Simulation summary

Calculations on γ0-Li2MgSiO4 with r2SCAN yield a formation energy of -2.81 eV/atom.
With r2SCAN, we obtain for Ru3B in R-3c a formation energy of 0.15 eV/atom.
With PET-MAD-S 1.6 (machine-learned potential), we obtain for Ba2Rh2Zn in R-3m a formation energy of -0.39 eV/atom.
With r2SCAN, we obtain for BaCo4Pt2 in P-3 a formation energy of -0.31 eV/atom.
Calculations on CoRh6Pt in C2/m with r2SCAN yield a formation energy of 0.00 eV/atom.
With r2SCAN, we obtain for Pt2GaSb in P-6m2 a formation energy of -0.55 eV/atom.
Calculations on La3Y2LuSe3S3 in Cm with BEEF-vdW yield a formation energy of -1.98 eV/atom.
With r2SCAN, we obtain for Ca3LaAu2 in Pmc21 a formation energy of -0.62 eV/atom.
With r2SCAN, we obtain for Ba4P in R-3m a formation energy of -0.62 eV/atom.
Calculations on Na5TbMo4O16 in I41/a with r2SCAN yield a formation energy of -2.42 eV/atom.
Calculations on LiMoCl6 in R-3 with PBEsol yield a formation energy of -1.11 eV/atom.
With PBEsol, we obtain for VB in I41/amd a formation energy of -0.90 eV/atom. As measured, VB (Cmcm) has a formation enthalpy of -33.1 kcal/mol, or -0.718 eV/atom (298 K).
With PET-OMAD-S (machine-learned potential), we obtain for LaRhPb3 in I4mm a formation energy of -0.31 eV/atom.
Calculations on 1T-TiS2 in P-3m1 with r2SCAN+rVV10 yield a formation energy of -1.51 eV/atom. Measurements on it find a formation enthalpy of -407 kJ/mol (powder, thermochemical tables of Kubaschewski et al.).
With r2SCAN, we obtain for Sn2Pb5Si in Pmm2 a formation energy of 0.22 eV/atom.
Calculations on Zr3PdGa3 in C2/m with r2SCAN yield a formation energy of -0.73 eV/atom.
Calculations on Ru5RhGa6 in Immm with r2SCAN yield a formation energy of -0.41 eV/atom.
Calculations on In4PAsSb2 in Amm2 with PET-MAD-S 1.6 (machine-learned potential) yield a formation energy of -0.27 eV/atom.
Calculations on Nb4Sn2C in Pbam with r2SCAN yield a formation energy of -0.32 eV/atom.
With WC, we obtain for B7P3As2Sb2 in R3m (remark: doubtful: it includes the strain energy of another functional's geometry) a formation energy of 0.02 eV/atom.
With r2SCAN, we obtain for La10Si8O3 in P6/mmm a formation energy of -1.49 eV/atom.
Calculations on CoAu2In2 in P3m1 with optPBE-vdW yield a formation energy of 0.02 eV/atom.
Calculations on La2AgZn7 in P-4m2 with r2SCAN yield a formation energy of -0.33 eV/atom.
Calculations on BeWN2 in P63mc with r2SCAN+rVV10 yield a formation energy of -0.97 eV/atom.
Calculations on Co13Ni3 in Amm2 with r2SCAN yield a formation energy of 0.01 eV/atom.
Calculations on Rb2(OH)Br in P21/m with r2SCAN+rVV10 yield a formation energy of -1.66 eV/atom.
With mBEEF, we obtain for Ru7Co in Fm-3m (remark: doubtful: it includes the strain energy of another functional's geometry) a formation energy of 0.18 eV/atom.
Calculations on Ti12Ga8N3 in R32 with r2SCAN yield a formation energy of -0.87 eV/atom.
With r2SCAN, we obtain for Bi3AlO6 in Cmc21 a formation energy of -1.72 eV/atom.
With r2SCAN, we obtain for Ba7Sr8YO2(O2)15 in P1 a formation energy of -2.11 eV/atom.
With r2SCAN, we obtain for KLiSO4 in P31c a formation energy of -2.05 eV/atom.
With r2SCAN+rVV10, we obtain for Rb6H4S in Cmcm a formation energy of -0.51 eV/atom.